crystal, space group, system, method, atomic volume [Å³ per atom], experimental value
Mg3Cd2HgSe6, P3m1, -, PET-OMat-S (machine-learned potential), 29, -
KVTeO5, P21/c, -, DFT-r2SCAN, 15, "volume = 15.41 Å³/atom (293 K, diffraction)"
CrIr3, Pm-3m, -0.75% uniaxial strain along [111], PET-OMat-S (machine-learned potential), 14, -
Rb3Sc2PuSe6, "C2/m, #12", -, r2SCAN+rVV10, 29, -
FrNa2Li2CuP2, "C2/m, #12", -, DFT-HSE06, 25, -
Fe4Ga, I4/m, -, DFT-r2SCAN, 12, -
CoNiAl3, Imm2, -, MACE-MPA-0 (machine-learned potential), 13, -
CeAuSb, "P63/mmc, #194", -, r2SCAN+rVV10, 26, "volume = 25.56 Å³/atom (295 K, diffraction)"
ScZr2P3, "Pnma, #62", -, DFT-r2SCAN, 19, -
YPO4, "P-62m, #189", -, DFT-r2SCAN, 13, YPO4 (I41/amd): volume = 11.90 Å³/atom (diffraction)
Rb2Cu3HgF12, "C2/m, #12", -, DFT-r2SCAN, 15, -
Nd4Sb3, I-43d, -, r2SCAN+rVV10, 30, volume = 29.38 Å³/atom (diffraction)
Ag2TaNbTe5, P-1, -, r2SCAN+rVV10, 26, -
Rb2BaNp2O7, "I4/mmm, #139", -, DFT-r2SCAN, 18, -
BaPdAg2, "R-3m, #166", -, PET-OMat-S (machine-learned potential), 27, -
Li2NiO2, "P-3m1, #164", -, MACE-MPA-0 (machine-learned potential), 9, Li2NiO2 (Immm): volume = 9.39 Å³/atom (diffraction)
SnPb4S2Te3, "I4mm, #107", ε_biax = +0.8% in the (001) plane, DFT-HSE06, 32, -
Ni5Ge, "Cmme, #67", -, DFT-r2SCAN, 11, -
VWNi2, "Pm, #6", -, DFT-r2SCAN, 12, -
Sr2GaO4, "I4/mmm, #139", -, rMS-RPBEl, 14, -
CsPN2, "Fd-3m, #227", -, vdW-DF-cx, 14, -
Li2CaThTe4, P2/m, -, r2SCAN+rVV10, 30, -
SrPd7BrF15, "R3, #146", -, r2SCAN0, 14, -
LiHfRhSi, "F-43m, #216", -, DFT-r2SCAN, 14, -
tetragonal CHN, -, P = 1 GPa, vdW-DF-cx, 12, -
ScInAl2N4, "Cmmm, #65", P = 6 GPa, DFT-PBEsol, 10, -
LuHBrI, "P63mc, #186", -, r2SCAN+rVV10, 23, -
Hf4Al2CN, "P-3m1, #164", -, DFT-r2SCAN, 16, -
Mg2CrRh5B2, "P4/mbm, #127", -, DFT-r2SCAN, 13, -
Zn3CdSSe2Te, "P1, #1", -, DFT-PBEsol, 24, -
α-ThSi2-type LaSi2, -, -, rMS-RPBEl, 22, -
TlNiCrCl6, P312, -, r2SCAN+U+rVV10, 26, -